Calculations on monoclinic U6Ni3Cu3Sb8 in C2, #5 with r2SCAN meta-GGA (remark: 23% if the elements aren't told apart) yield a fraction of the Wulff shape covered by the predominant {hkl} family of 16 %. With HISS, we obtain for orthorhombic Hf2ZrIn3 in Cmmm, #65 (remark: without LO-TO splitting) a highest optical phonon frequency at Γ of 201 cm⁻¹. With r2SCAN+rVV10, we obtain for triclinic C9H6Br3F6N3O4S2 in P-1, #2 an average net Bader charge per C atom of 0.67 e, an average net Bader charge per O atom of -1.37 e, an average net Bader charge per N atom of -1.43 e, an average net Bader charge per S atom of 3.30 e and an average net Bader charge per Br atom of 0.12 e. Calculations on rhombohedral SrAl2As2 in R-3m, #166 with r2SCAN+rVV10 yield an elastic stiffness constant C11 of 127 GPa, an elastic stiffness constant C12 of 28.1 GPa, an elastic stiffness constant C13 of 33.6 GPa, an elastic stiffness constant C33 of 116 GPa, an elastic stiffness constant C44 of 42.1 GPa and an elastic stiffness constant C14 of 17.3 GPa. With GFN1-xTB (tight binding), we obtain for monoclinic NbMo3SSe7 in Pm, #6 (remark: doubtful: it relaxed to a cell whose proportions differ from the given one's by over 8%) a DOS near EF (about ±0.4 eV) of 0.369 states/eV per atom. Experimentally, bulk ZrSe2 (P-3m1) has a smallest direct gap of 1.61 eV. With HSE03, we obtain for a two-dimensional structure of hexagonal ZrSe2 in P-6m2, #187 (1 layer) a calculated direct gap Eg,dir of 1.695 eV. Calculations on CaLaZn2Si2 in P-3m1 with r2SCAN meta-GGA yield an average volume of calcium atoms by Bader partitioning of 14.6 Å³, an average volume of lanthanum atoms by Bader partitioning of 22.9 Å³, an average volume of zinc atoms by Bader partitioning of 19.5 Å³ and an average volume of silicon atoms by Bader partitioning of 27.3 Å³. With r2SCAN with HSE06 band edges, we obtain for a N atom occupying an O lattice site (N_O) in monoclinic BaTi5O11 in P21/c, #14 (site 4e at 0.48 0.24 0.24) (remark: further charges may be stable) a photoluminescence linewidth at 300 K for recombination of a conduction-band electron with the defect in charge state 0 of 0.70 eV. With r2SCAN+rVV10, we obtain for rhombohedral GeSb3 in R-3m, #166 a calculated band gap in the presence of spin-orbit coupling of 0.00 eV. Calculations on SnSbSe4 in P2/m with r2SCAN+rVV10 yield a reflectance at 450 nm of 33 %, a reflectance at 550 nm of 34 %, a reflectance at 633 nm of 31 % and a reflectance at 650 nm of 31 %. With r2SCAN meta-GGA, we obtain for CaLa3Ag4 in P4/mmm (remark: metallic, and in good metals electrons carry most of the heat) a bulk-to-shear modulus ratio of 2.73, a compressional wave velocity of 3.36 km/s, a shear sound velocity of 1.66 km/s, a Debye-averaged speed of sound of 1.87 km/s, a Debye temp. of 185 K and a κ_min of 0.41 W/mK. With HSE06 hybrid DFT, we obtain for cubic Cs2SnVCl6 in Fm-3m, #225 a maximum absolute site-projected moment within V spheres of 2.51 Bohr magnetons. Calculations on a neutral Hf vacancy (site 1 of 2) in Hf3Ta2NbC6 in P-1 (24-atom cell, from the pure elements) with HSE06 hybrid DFT (remark: doubtful: it includes the strain energy of another functional's geometry) yield an E_f of 7.11 eV. Calculations on Rb4Zn9Sb14 in P23 with HSE06 hybrid DFT yield a calculated energy band gap of 0.00 eV. With strained cells' stresses (r2SCAN+rVV10), we obtain for Sn2SbTe2 in R3m (temperature: 300, bands: hse06, carriers: electrons, doping: 19) a longitudinal elastic stiffness given to AMSET of 67 GPa. With HSE06 hybrid DFT, we obtain for triclinic SnPbGe2Si8 in P1, #1 (+2.4% biaxial strain in the (010) plane, other dimensions held) a calculated energy band gap of 0.65 eV.